RbTaOCl$_{4}$ in C2, No. 5
functional: r2SCAN+rVV10 shifted to the HSE06 gap
refractive index for 589 nm light polarised parallel to the b-axis: 1.92
refractive index at 46° from [001] at a wavelength of 589 nm: 1.97
n (λ = 589 nm, E at 27° to a): 1.99

CaCu(CO$_{3}$)$_{2}$ in P-1, No. 2
functional: r²SCAN
energy above hull (E$_{hull}$): 2 meV per atom
energy of cohesion: 5.62 eV/atom
ρ: 3.43 g/cc

BiScSe3 in P21/m, at 300 K
functional: r2SCAN+rVV10
upper cut-off frequency enclosing 50% of the integrated spectral thermal conductivity κ(ω): 27 cm^-1
upper cut-off frequency enclosing 90% of the integrated spectral thermal conductivity κ(ω): 110 cm^-1

Zn$_{0.622}$Pb$_{0.378}$S in F-43m, No. 216, configurationally random alloy
functional: r²SCAN
remark: The cell didn't keep the structure that is given, since its atoms moved up to 1.4 Å from their sites and it was strained by 6%, so its values are those of a distorted form
mean bond length d$_{av}$(Zn–S): 2.37 Å
mean bond length d$_{av}$(Pb–S): 2.88 Å

Sn$_{3}$As$_{3}$P in I2$_{1}$3, No. 199
functional: HSE06
computed E$_{g}$^dir: 1.27 eV
ρ: 5.36 g/cc

Na$_{3}$WO$_{4}$F in Pnma, No. 62
functional: r²SCAN
mean onsite force constant of the sodium atoms: 57 N/m
mean onsite force constant of the tungsten atoms: 1090 N/m
mean onsite force constant of the oxygen atoms: 273 N/m
mean onsite force constant of the fluorine atoms: 79 N/m

Ac$_{6}$PuO$_{12}$ in R-3, No. 148
functional: r2SCAN+U
total magnetic moment per atom: 0.1 μ_B/atom

hexagonal InFeO$_{3}$ in P6$_{3}$/mmc, No. 194, under an applied pressure of 3 GPa
functional: r²SCAN
remark: not the ground state
volume: 12 Å^3/atom
experimental value: InFeO3 (P63/mmc) at ambient pressure: volume 11.67 Å³/atom (296 K, diffraction)

Ba3Pt2Ga2 in Immm
functional: r²SCAN
Im ε$_{inter}$ at ħω = 0.5 eV: 43
Im ε$_{inter}$ at ħω = 0.75 eV: 27
Im ε$_{inter}$ at ħω = 1 eV: 21
Im ε$_{inter}$ at ħω = 1.25 eV: 22
Im ε$_{inter}$ at ħω = 1.5 eV: 18
Im ε$_{inter}$ at ħω = 2 eV: 11

HfSnSe2Te2 in P3m1, at 1.5 GPa
functional: LDA
density of states within about 0.4 eV of the Fermi energy: 0.305 states/eV per atom

Ag2TaV2Se6 in C2/m
functional: r²SCAN
Bader volume averaged over Ag sites: 19.1 Å^3
Bader volume averaged over Ta sites: 13.3 Å^3
Bader volume averaged over V sites: 11.0 Å^3
Bader volume averaged over Se sites: 26.9 Å^3

L12 PtNi$_{3}$ in Pm-3m, No. 221, +1% (001) biaxial strain
functional: r2SCAN+rVV10
total magnetic moment per atom: 0.7 μ_B/atom
experimental value: unstrained PtNi3 (Cu3Au type, Pm-3m): saturation moment per atom 0.415 μB (0 K, ordered state)

GeS$_{2}$ in I-42d, No. 122, O atom occupying a S lattice site (O$_{S}$)
functional: r2SCAN with HSE06 band edges
remark: further charges may be stable
number of unpaired electrons in the +1 charge state: 1
number of unpaired electrons in the 0 charge state: 0.00

amorphous Ge14S67Se19
functional: r2SCAN+rVV10
remark: a learned potential made the glass
average Born effective charge of Ge: 2.37 e
average Born effective charge of S: -0.47 e
average Born effective charge of Se: -0.10 e

wolframite-type ScTaO$_{4}$
functional: r²SCAN
EFG tensor eigenvalue V$_{zz}$ for Sc: 1.94 ×10²¹ V/m²
asymmetry parameter of the electric field gradient at Sc: 0.66
magnitude of the Sc quadrupole coupling constant: 10.3 MHz
highest-frequency Sc NQR line: 2.11 MHz
EFG tensor eigenvalue V$_{zz}$ for Ta: 13.7 ×10²¹ V/m²
asymmetry parameter of the electric field gradient at Ta: 0.52

Rb2Ca2SbP in P4mm
functional: r2SCAN+rVV10
average Rb Bader charge: 0.73 e
average Ca Bader charge: 1.37 e
average Sb Bader charge: -2.07 e
average P Bader charge: -2.13 e